Compound, Symmetry, Theory, Vibrational entropy (50 K) [J/(mol K)], Vibrational entropy (100 K) [J/(mol K)], Vibrational entropy (200 K) [J/(mol K)], Vibrational entropy (298 K) [J/(mol K)], Vibrational entropy (600 K) [J/(mol K)], Vibrational entropy (1000 K) [J/(mol K)], experimental value
CrSnSbO6, P4_2nm, r2SCAN+U, 4.5, 26.1, 85.5, 141.3, 271.8, 378.9, -
Ca2MgFe(CO3)4, P-1, r2SCAN+U, 18, 80, 216, 328, 582, 806, -
LiPdAl2, Fm-3m, r²SCAN, 6.0, 24.4, 65.2, 97.2, 161.6, 211.2, -
Y3VO6, Cmc2_1, r2SCAN+U, 10, 44, 127, 199, 353, 475, -
AlAsSe3, C2/m, r2SCAN+rVV10, 32.0, 73.0, 137.5, 182.0, 266.0, 328.5, -
AgAlGeSe4, I-4, r2SCAN+rVV10, 43.4, 104.3, 196.0, 258.3, 375.9, 464.1, -
LaScF6, Fm-3m, r²SCAN, 36.8, 93.6, 184.0, 250.4, 380.0, 479.2, -
Sr3CoRuO6, C2/c, r2SCAN+U, 16, 67, 173, 256, 430, 565, -
Cu2ZnSiTe2S2, C2, r²SCAN, 35.2, 98.4, 199.2, 269.6, 402.4, 503.2, -
C12H14CuN4O5, C2, r2SCAN+rVV10, 40, 115, 256, 382, 709, 1037, -
M′-type samarium orthotantalate (SmTaO4), -, r²SCAN, 7.8, 31.2, 79.8, 120.6, 210.6, 283.2, -
MgMn2WO6, P2_1/c, r2SCAN+U, 14, 52, 134, 204, 355, 477, -
In2VTe4, P-3m1, r2SCAN+rVV10, 55.3, 130.2, 234.5, 301.0, 420.7, 509.6, -
Ba2Sb2O5, P21/c, r²SCAN, 35.1, 96.3, 196.2, 269.1, 413.1, 523.8, -
La3Nb2N6, I4/mmm, r²SCAN, 23, 79, 184, 266, 437, 571, -
Sm4N2S3, C2/m, r²SCAN, 25.2, 82.8, 184.5, 259.2, 405.0, 517.5, -
K2SiO2(NH2)2, P21/c, r²SCAN, 18, 58, 129, 185, 311, 424, -
Ba3Pt4Al4, Cmcm, r²SCAN, 91, 201, 353, 454, 640, 779, -
MoTeS, R3m, r2SCAN+rVV10, 7.2, 24.9, 59.1, 84.6, 134.1, 171.6, -
phosphorus nitride imide (PN2H), P2/c, r²SCAN, 1.2, 6.4, 21.6, 37.6, 80.0, 120.4, -
cubic scandium(III) oxide (Sc2O3), -, r²SCAN, 1.5, 11.0, 44.5, 77.5, 152.0, 213.0, "standard entropy = 77 J/(mol K) (298.15 K, evaluated compilation)"
Sr2AuP, P2_1/m, r2SCAN+rVV10, 28.4, 72.0, 132.0, 170.0, 238.4, 289.2, -
GaSiO3, P-31m, r²SCAN, 2.0, 11.0, 36.5, 63.5, 131.0, 189.5, -
Ca(SCN)2·4H2O, P3_221, r2SCAN+rVV10, 30, 99, 226, 329, 549, 737, -